We ran r²SCAN on SrPdCr2O8 [P-3, no. 147] and found that its zz component of the Sr electric-field-gradient tensor in its principal axis system is -8.93 ×10²¹ V/m², its asymmetry parameter of the electric field gradient at Sr is 0.00, its magnitude of e²qQ/h at the Sr site is 65.9 MHz, its highest NQR transition frequency for Sr is 11.0 MHz, its zz component of the Cr electric-field-gradient tensor in its principal axis system is 2.22 ×10²¹ V/m² and its asymmetry parameter of the electric field gradient at Cr is 0.00.
We ran r²SCAN on NaFeVS3 [P21/m, no. 11] and found that its enthalpy of formation is -1.07 eV/atom.
We ran PBEsol on rutile CoF2 and found that its maximum spin magnetic moment on a single atom is 2.682 μB. Experimentally, it has an ordered moment of 2.57 μB (for Co, at a low temperature).
We ran r2SCAN and r2SCAN+rVV10 on rock salt CsBr [Fm-3m, no. 225] and found that its ε(0) is 4.8. Experimentally, CsBr (CsCl structure, Pm-3m) has a static permittivity of 6.68 (300 K, 500 Hz to 20 MHz).
When RbInS2 [I4/mcm, no. 140] is calculated with r2SCAN+rVV10, the vib. free energy (50 K) is 30 meV/atom, the vib. free energy (100 K) is 24 meV/atom, the vib. free energy (200 K) is 2 meV/atom, the vib. free energy (298 K) is -31 meV/atom, the vib. free energy (600 K) is -174 meV/atom and the vib. free energy (1000 K) is -424 meV/atom.
We ran mBEEF on LiAlSe2 [I-42d, no. 122] and found that its directionally averaged hole effective mass (harmonic mean) is 0.666 m0.
When LiSb2Te4 [R-3m, no. 166] is calculated with r2SCAN+rVV10, with independent particles, the film k at 193 nm is 1.28 and the n (film, λ = 193 nm) is 0.93.
When WIrZn [P4/nmm, no. 129] is calculated with r²SCAN, the unscreened plasma energy of the conduction electrons is 5.04 eV, the lowest bare plasma energy over all polarisations is 3.76 eV, the solar absorptance at zero transmittance is 42 %, the visible light transmission (VLT) through a 10 nm film is 14 %, the hyperbolic bandwidth is 0.00 eV and the average interband contribution to Im(ε) in the 800–2500 nm range is 26.
We ran PET-OMat-S (machine-learned potential) on TiTa2VC3 [R3m, no. 160] and found that its bulk modulus B is 224 GPa.
When LaCoAl4 [Cmcm, no. 63] is calculated with r²SCAN, the number of 3p electrons per aluminum atom in filled states is 2.1 and the centroid of the occupied Al 3p PDOS (EF = 0) is -3.06 eV.
We ran r2SCAN+rVV10 on Cs3Pb2SnCl9 [P-3m1, no. 164] and found that its zz component of the Pb electric-field-gradient tensor in its principal axis system is -0.066 ×10²¹ V/m², its asymmetry parameter of the electric field gradient at Pb is 0.00, its zz component of the Sn electric-field-gradient tensor in its principal axis system is 0.074 ×10²¹ V/m² and its asymmetry parameter of the electric field gradient at Sn is 0.00.
When CrFe2Ni [I4/mmm, no. 139] is calculated with r²SCAN, the bare plasma frequency ωpl is 5.01 eV, the √⟨v_F²⟩ is 4.56 ×10⁵ m/s, the ρλ is 9.72 ×10⁻¹⁶ Ω m², the minimum plasma frequency is 4.95 eV, the maximum plasma frequency is 5.13 eV and the best-axis ρλ is 9.59 ×10⁻¹⁶ Ω m².